Computed values

La4Ti3O8S4 in C2, No. 5 by r²SCAN shifted to the HSE06 gap => refractive index at 7° from [001] at a wavelength of 589 nm 2.46, real part of the refractive index for E ∥ b at 589 nm 2.55, refractive index at 589 nm for light polarized almost perpendicular to the bc plane 2.62
defect chalcopyrite HgIn2Te4, absolute temperature 300 K by r²SCAN+rVV10 => phonon thermal conductivity along the a axis 1.5 W/(m·K), κ_lat (b axis) 1.5 W/(m·K), c-axis lattice thermal conductivity 1.5 W/(m·K)
MgPt2AuO6 in Cmmm by r²SCAN => E_f -0.95 eV/atom
RbMgRhF6 in Imma, No. 74 by r²SCAN => convex hull distance ΔE_hull 0.0 meV per atom, energy of cohesion 4.27 eV/atom, density ρ 4.00 g cm⁻³
Ba6Mg11F34 in P-1, No. 2 by r²SCAN => Fröhlich polaron constant α of conduction electrons 4.59, polaron binding energy for electrons 210 meV, polaronic electron mass 1.7 m_e, hole polaron coupling constant (Froehlich alpha) 52.9, mean longitudinal optical phonon energy 43 meV
Zn2GeS4 in I-42m, No. 121 by HSE06+D3 => total magnetic moment per atom 0.00 μ_B/atom
(112) TlAgCd2Se2S2 surface in Fmm2, No. 42 by r²SCAN => γ_surf 0.38 J/m2
InAl6Sb3As4 in C2/m, No. 12, at 2 gigapascals by MACE-MPA-0 (machine-learned potential) => lowest zone-center optical phonon frequency (negative if imaginary) 47.72 cm-1
CaCo2In9 in P6/mmm by r²SCAN => volume per atom 22.8 Å3/atom
Y4SiSe3 in Cmmm by r²SCAN => reflectance dip wavelength 720 nm, dip reflectance 21 %
C6H6CaCl2N2O in Pc, No. 7 by r²SCAN+rVV10 and r²SCAN => maximum longitudinal piezoelectric modulus e 0.08 C/m², magnitude of the hydrostatic piezoelectric coefficient dh 2.6 pC/N, highest thickness coupling coefficient k_t² 0.7 %, highest electromechanical coupling k² in the thickness-shear mode 0.6 %, largest thin-film piezoelectric coefficient e31,f 0.08 C/m², energy harvesting figure of merit in the optimum orientation 0.19 GPa
BaFe4Sb2O12 in I4/m by r²SCAN+U => Vzz at the Sb nucleus 4.84 ×10²¹ V/m², Sb quadrupolar asymmetry parameter ηQ 0.24, size of the Sb NMR quadrupolar coupling CQ 63.5 MHz, highest zero-field quadrupole resonance frequency of the Sb nuclei 18.8 MHz
SrLa2MgRh in P4/mmm by r²SCAN => average Bader charge of Sr 0.90 e, average Bader charge of La 0.66 e, average Bader charge of Mg 0.83 e, average Bader charge of Rh -3.00 e
PON in P1, No. 1 by r²SCAN => m*_DOS (electrons) 1.2 m_e, effective conduction band density of states (300 K) 3.1e+19 cm⁻³, ΔE to next CB 0.00 eV, effective mass of a hole (m*h) 8.2 m_e, DOS effective mass m*_DOS (holes) 6.9 m_e, effective density of states in the valence band at 300 K 4.6e+20 cm⁻³
Hf2TaAu in P4/mmm, No. 123 by vdW-DF3-opt1 => density of states within about 0.4 eV of the Fermi energy 0.919 states/eV per atom
Ba2Rh2Ga3 in P21/c, No. 14 by r²SCAN => volume per atom 25.8 Å3/atom
KTa3O6(TeO3)2 in Pbcm, No. 57 by r²SCAN => Te 5p PDOS per atom integrated over occupied states 1.8, centre of gravity of the occupied Te 5p states with respect to the top of the valence band -4.18 eV, O 2p PDOS per atom integrated over occupied states 4.9, centre of gravity of the occupied O 2p states with respect to the top of the valence band -2.48 eV
CaZnOS in P63mc, No. 186, vanadium at the Zn position, Δμ at the growth limit of lowest defect ΔHf by r²SCAN with HSE06 band edges (remark: further charges may be stable) => E_form at the VBM (q = +1) -0.53 eV, E_form at the VBM (q = 0) 2.11 eV, E_form at the VBM (q = -1) 6.10 eV, E_form at the VBM (q = -2) 9.99 eV
PbBi2Te2Se2 in P2/m, No. 10, +3% [100] uniaxial strain by r²SCAN+rVV10 => a-axis lattice constant 7.669 angstrom, b 4.297 angstrom, c 14.03 angstrom, density ρ 7.593 g cm⁻³, ⟨dNN⟩ 3.021 angstrom, shortest bond length from Se to its first coordination sphere 2.889 angstrom
Mg3Ga2Sb2TeSe2 in Imm2, No. 44 by r²SCAN+rVV10 => E_f -0.78 eV/atom
CrVO4 in Cmm2 by r²SCAN+U => volume per atom 9.9 Å3/atom; vs observed: CrVO4 (Cmcm): volume = 11.38 Å³/atom (diffraction)
ordered Hf0.25Zr0.5Ti0.25O2 in Pm, No. 6 by r²SCAN => lowest zone-center optical phonon frequency (negative if imaginary) 15.29 cm-1, average electronic part of the relative permittivity 3.185, directionally averaged long-wavelength refractive index 1.785
Sb3O4F in P21/c, No. 14, conduction electrons by HSE06 + SOC => S (300 K, doping 1e+18 cm⁻³) -591 uV/K, S (300 K, doping 1e+19 cm⁻³) -393 uV/K, S (300 K, doping 1e+20 cm⁻³) -197 uV/K, S (300 K, doping 1e+21 cm⁻³) -52 uV/K
(101) Ag8Se surface in I4/mmm, No. 139 by r²SCAN+rVV10 => workfunction 4.84 eV